MACE-MPA-0 (machine-learned potential) run on Mg5S2SeTe2 in C2/m finished: modulus of rigidity (Hill average) = 33.67 GPa, Young's modulus (Voigt–Reuss–Hill average) = 82.93 GPa, VRH Poisson's ratio = 0.232, longitudinal sound velocity vl (polycrystalline) = 4.963 km s⁻¹, polycrystalline transverse sound velocity = 2.933 km s⁻¹, Debye temperature from elastic constants = 344.9 K
PET-MAD-S 1.6 (machine-learned potential) run on BaLaZn2Sb2 in P-3m1 finished: modulus of rigidity (Hill average) = 28.23 GPa, Young's modulus (Voigt–Reuss–Hill average) = 70.81 GPa, elastic tensor component C11 = 91.97 GPa, elastic tensor component C12 = 26.30 GPa, elastic tensor component C13 = 31.78 GPa, elastic tensor component C33 = 70.20 GPa
SevenNet-l3i5+D3(BJ) (machine-learned potential) run on Sr4PSbICl in P-1, ordered variant in P-1 finished: modulus of rigidity (Hill average) = 12.86 GPa, Young's modulus (Voigt–Reuss–Hill average) = 33.54 GPa, highest Γ-point phonon frequency of the simulation cell = 234.2 cm-1, total energy with respect to the P2/m-ordered phase = -3.053 meV/atom, VRH Poisson's ratio = 0.304, longitudinal sound velocity vl (polycrystalline) = 3.370 km s⁻¹
PET-OMAD-S (machine-learned potential) run on MgBePH in P3m1 finished: modulus of rigidity (Hill average) = 48.42 GPa, Young's modulus (Voigt–Reuss–Hill average) = 117.4 GPa, elastic tensor component C11 = 185.6 GPa, elastic tensor component C12 = 38.60 GPa, elastic tensor component C13 = 14.06 GPa, elastic tensor component C33 = 125.5 GPa
PET-OMAD-S (machine-learned potential) run on cinnabar-type mercury selenide in P3221 finished: modulus of rigidity (Hill average) = 13.46 GPa, Young's modulus (Voigt–Reuss–Hill average) = 34.98 GPa, elastic tensor component C11 = 43.26 GPa, elastic tensor component C12 = 14.32 GPa, elastic tensor component C13 = 24.96 GPa, elastic tensor component C33 = 54.75 GPa [experimental value: HgSe (F-43m): shear modulus = 14.8 GPa (isotropic average of measured elastic constants)]
PET-MAD-S 1.6 (machine-learned potential) run on Cd2MgSSe2 in P-3m1 finished: modulus of rigidity (Hill average) = 35.93 GPa, Young's modulus (Voigt–Reuss–Hill average) = 91.93 GPa, elastic tensor component C11 = 118.0 GPa, elastic tensor component C12 = 43.95 GPa, elastic tensor component C13 = 45.76 GPa, elastic tensor component C33 = 118.2 GPa
PET-MAD-S 1.6 (machine-learned potential) run on chalcopyrite cadmium germanium arsenide finished: modulus of rigidity (Hill average) = 29.64 GPa, Young's modulus (Voigt–Reuss–Hill average) = 76.61 GPa, elastic tensor component C11 = 91.61 GPa, elastic tensor component C12 = 49.65 GPa, elastic tensor component C13 = 48.32 GPa, elastic tensor component C33 = 78.90 GPa [experimental value: shear modulus = 29.5 GPa, Young's modulus = 76.2 GPa, C11 = 94.5 GPa (tetragonal, single crystal, 298 K), C12 = 60.5 GPa (single crystal), C13 = 59.7 GPa (tetragonal, single crystal, 298 K), C33 = 83.4 GPa (chalcopyrite, single crystal, 290 K, ultrasonic wave velocity)]
PET-OMat-S (machine-learned potential) run on Ti2PtSiGe in I4/m finished: modulus of rigidity (Hill average) = 82.40 GPa, Young's modulus (Voigt–Reuss–Hill average) = 209.5 GPa, highest Γ-point phonon frequency of the simulation cell = 401.4 cm-1, total energy with respect to the Pmc21-ordered phase = 8.361 meV/atom, VRH Poisson's ratio = 0.272, longitudinal sound velocity vl (polycrystalline) = 5.588 km s⁻¹
SevenNet-l3i5 (machine-learned potential) run on Cr3Mo5 in Im-3m finished: modulus of rigidity (Hill average) = 44.31 GPa, Young's modulus (Voigt–Reuss–Hill average) = 124.9 GPa, elastic tensor component C11 = 291.9 GPa, elastic tensor component C12 = 199.7 GPa, elastic tensor component C44 = 43.17 GPa, VRH Poisson's ratio = 0.410
SevenNet-0 (machine-learned potential) run on titanium monosulfide in P63/mmc finished: modulus of rigidity (Hill average) = 75.77 GPa, Young's modulus (Voigt–Reuss–Hill average) = 190.4 GPa, elastic tensor component C11 = 177.9 GPa, elastic tensor component C12 = 57.07 GPa, elastic tensor component C13 = 127.6 GPa, elastic tensor component C33 = 315.8 GPa
SevenNet-l3i5 (machine-learned potential) run on NbNi3 in P63/mmc finished: modulus of rigidity (Hill average) = 40.33 GPa, Young's modulus (Voigt–Reuss–Hill average) = 113.5 GPa, elastic tensor component C11 = 262.6 GPa, elastic tensor component C12 = 197.8 GPa, elastic tensor component C13 = 158.6 GPa, elastic tensor component C33 = 288.9 GPa
GFN1-xTB (tight binding) run on Pb4SSe2Te in Cccm finished: modulus of rigidity (Hill average) = 47.36 GPa, Young's modulus (Voigt–Reuss–Hill average) = 122.6 GPa, highest Γ-point phonon frequency of the simulation cell = 237.6 cm-1, total energy with respect to the I-4m2-ordered phase = -25.10 meV/atom, VRH Poisson's ratio = 0.294, longitudinal sound velocity vl (polycrystalline) = 4.244 km s⁻¹
DFT-PBEsol run on KMg2GaO4 in I-42m finished: modulus of rigidity (Hill average) = 36.47 GPa, Young's modulus (Voigt–Reuss–Hill average) = 96.36 GPa, elastic tensor component C11 = 192.6 GPa, elastic tensor component C12 = 78.80 GPa, elastic tensor component C13 = 81.10 GPa
PET-MAD-S 1.6 (machine-learned potential) run on In3PAsSb in P3m1 finished: modulus of rigidity (Hill average) = 24.23 GPa, Young's modulus (Voigt–Reuss–Hill average) = 63.13 GPa, elastic tensor component C11 = 89.45 GPa, elastic tensor component C12 = 36.72 GPa, elastic tensor component C13 = 31.78 GPa, elastic tensor component C33 = 100.5 GPa
SevenNet-l3i5 (machine-learned potential) run on Mg2PdO4 in Cmmm finished: modulus of rigidity (Hill average) = 53.13 GPa, Young's modulus (Voigt–Reuss–Hill average) = 134.7 GPa, VRH Poisson's ratio = 0.268, longitudinal sound velocity vl (polycrystalline) = 6.035 km s⁻¹, polycrystalline transverse sound velocity = 3.398 km s⁻¹, Debye temperature from elastic constants = 501.7 K
DFT-r2SCAN run on LaScCu2O4 in P-3m1 finished: modulus of rigidity (Hill average) = 27.46 GPa, Young's modulus (Voigt–Reuss–Hill average) = 76.53 GPa, elastic tensor component C11 = 153.6 GPa, elastic tensor component C12 = 77.86 GPa, elastic tensor component C13 = 96.39 GPa
PET-OMAD-S (machine-learned potential) run on NbRh2Al5 in Cm finished: modulus of rigidity (Hill average) = 57.80 GPa, Young's modulus (Voigt–Reuss–Hill average) = 152.6 GPa, VRH Poisson's ratio = 0.320, longitudinal sound velocity vl (polycrystalline) = 6.000 km s⁻¹, polycrystalline transverse sound velocity = 3.088 km s⁻¹, Debye temperature from elastic constants = 418.9 K
MACE-MPA-0+D3(BJ) (machine-learned potential) run on As2SeS2O2 in C2/c finished: modulus of rigidity (Hill average) = 16.41 GPa, Young's modulus (Voigt–Reuss–Hill average) = 41.15 GPa, VRH Poisson's ratio = 0.254
PET-OMAD-S (machine-learned potential) run on MgScPt4Ga2 in Amm2 finished: modulus of rigidity (Hill average) = 42.21 GPa, Young's modulus (Voigt–Reuss–Hill average) = 114.7 GPa, VRH Poisson's ratio = 0.358, longitudinal sound velocity vl (polycrystalline) = 3.850 km s⁻¹, polycrystalline transverse sound velocity = 1.810 km s⁻¹, Debye temperature from elastic constants = 241.0 K
PET-OMat-S (machine-learned potential) run on TaNbCr2Co2 in Imm2 finished: modulus of rigidity (Hill average) = 85.04 GPa, Young's modulus (Voigt–Reuss–Hill average) = 224.8 GPa, VRH Poisson's ratio = 0.322, longitudinal sound velocity vl (polycrystalline) = 5.595 km s⁻¹, polycrystalline transverse sound velocity = 2.867 km s⁻¹, Debye temperature from elastic constants = 403.9 K
PET-OMat-S (machine-learned potential) run on Sc4Te3Se in Pm-3m finished: modulus of rigidity (Hill average) = 23.66 GPa, Young's modulus (Voigt–Reuss–Hill average) = 63.24 GPa, highest Γ-point phonon frequency of the simulation cell = 215.7 cm-1, VRH Poisson's ratio = 0.336, longitudinal sound velocity vl (polycrystalline) = 4.200 km s⁻¹, polycrystalline transverse sound velocity = 2.085 km s⁻¹
PET-OMat-S (machine-learned potential) run on CaTiAu2Ge in I-4m2 finished: modulus of rigidity (Hill average) = 30.29 GPa, Young's modulus (Voigt–Reuss–Hill average) = 81.42 GPa, elastic tensor component C11 = 114.3 GPa, elastic tensor component C12 = 76.33 GPa, elastic tensor component C13 = 72.06 GPa, elastic tensor component C33 = 114.1 GPa
DFT-PBEsol run on Ca2PtO4 in Pbam finished: modulus of rigidity (Hill average) = 59.28 GPa, Young's modulus (Voigt–Reuss–Hill average) = 154.1 GPa, VRH Poisson's ratio = 0.300, longitudinal sound velocity vl (polycrystalline) = 5.645 km s⁻¹, polycrystalline transverse sound velocity = 3.019 km s⁻¹
PET-OMat-S (machine-learned potential) run on Zr2RhNiCu2Al2 in P-4m2 (remark: doubtful: the cell is unstable against strain in DFT) finished: modulus of rigidity (Hill average) = 29.23 GPa, Young's modulus (Voigt–Reuss–Hill average) = 82.07 GPa, elastic tensor component C11 = 185.4 GPa, elastic tensor component C12 = 111.7 GPa, elastic tensor component C13 = 128.9 GPa, elastic tensor component C33 = 173.2 GPa
MACE-MPA-0 (machine-learned potential) run on BaSrIn4O8 in P1 finished: modulus of rigidity (Hill average) = 28.42 GPa, Young's modulus (Voigt–Reuss–Hill average) = 75.77 GPa, VRH Poisson's ratio = 0.333, longitudinal sound velocity vl (polycrystalline) = 4.429 km s⁻¹, polycrystalline transverse sound velocity = 2.215 km s⁻¹, Debye temperature from elastic constants = 289.8 K
PET-OMAD-S (machine-learned potential) run on BeCdSn2As4 in I-4 finished: modulus of rigidity (Hill average) = 27.81 GPa, Young's modulus (Voigt–Reuss–Hill average) = 71.93 GPa, elastic tensor component C11 = 81.45 GPa, elastic tensor component C12 = 46.11 GPa, elastic tensor component C13 = 45.36 GPa, elastic tensor component C33 = 85.16 GPa
PET-OMAD-S+D3(BJ) (machine-learned potential) run on ScSiSe3 in R-3 finished: modulus of rigidity (Hill average) = 26.70 GPa, Young's modulus (Voigt–Reuss–Hill average) = 66.15 GPa, elastic tensor component C11 = 110.3 GPa, elastic tensor component C12 = 25.30 GPa, elastic tensor component C13 = 19.14 GPa, elastic tensor component C33 = 54.67 GPa
SevenNet-l3i5 (machine-learned potential) run on sodium bismuth fluoride in I41/amd finished: modulus of rigidity (Hill average) = 24.81 GPa, Young's modulus (Voigt–Reuss–Hill average) = 65.23 GPa, elastic tensor component C11 = 100.8 GPa, elastic tensor component C12 = 28.27 GPa, elastic tensor component C13 = 35.71 GPa, elastic tensor component C33 = 132.6 GPa
MACE-MPA-0 (machine-learned potential) run on MgRuO4 in P2/c finished: modulus of rigidity (Hill average) = 48.71 GPa, Young's modulus (Voigt–Reuss–Hill average) = 127.9 GPa, VRH Poisson's ratio = 0.313, longitudinal sound velocity vl (polycrystalline) = 6.173 km s⁻¹, polycrystalline transverse sound velocity = 3.221 km s⁻¹, Debye temperature from elastic constants = 480.1 K
DFT-PBEsol run on Al2Ge2O7 in C2/m, pressurized to 9 GPa finished: modulus of rigidity (Hill average) = 80.55 GPa, Young's modulus (Voigt–Reuss–Hill average) = 213.6 GPa, VRH Poisson's ratio = 0.326, longitudinal sound velocity vl (polycrystalline) = 8.250 km s⁻¹, polycrystalline transverse sound velocity = 4.195 km s⁻¹
PET-OMat-S (machine-learned potential) run on Zr2Pt2SiGe in Pmn21 finished: modulus of rigidity (Hill average) = 83.08 GPa, Young's modulus (Voigt–Reuss–Hill average) = 214.6 GPa, highest Γ-point phonon frequency of the simulation cell = 347.8 cm-1, formation energy referenced to the Pnma phases of ZrPtSi and ZrPtGe = 0.329 meV/atom, VRH Poisson's ratio = 0.292, longitudinal sound velocity vl (polycrystalline) = 5.071 km s⁻¹
PET-OMAD-S (machine-learned potential) run on calcium molybdate in I41/amd finished: modulus of rigidity (Hill average) = 28.28 GPa, Young's modulus (Voigt–Reuss–Hill average) = 75.39 GPa, elastic tensor component C11 = 145.1 GPa, elastic tensor component C12 = 29.93 GPa, elastic tensor component C13 = 44.87 GPa, elastic tensor component C33 = 149.2 GPa [experimental value: CaMoO4 (I41/a): Young's modulus = 103 GPa; CaMoO4 (powellite, I41/a): shear modulus = 39.9 GPa (single crystal, 298 K, isotropic average)]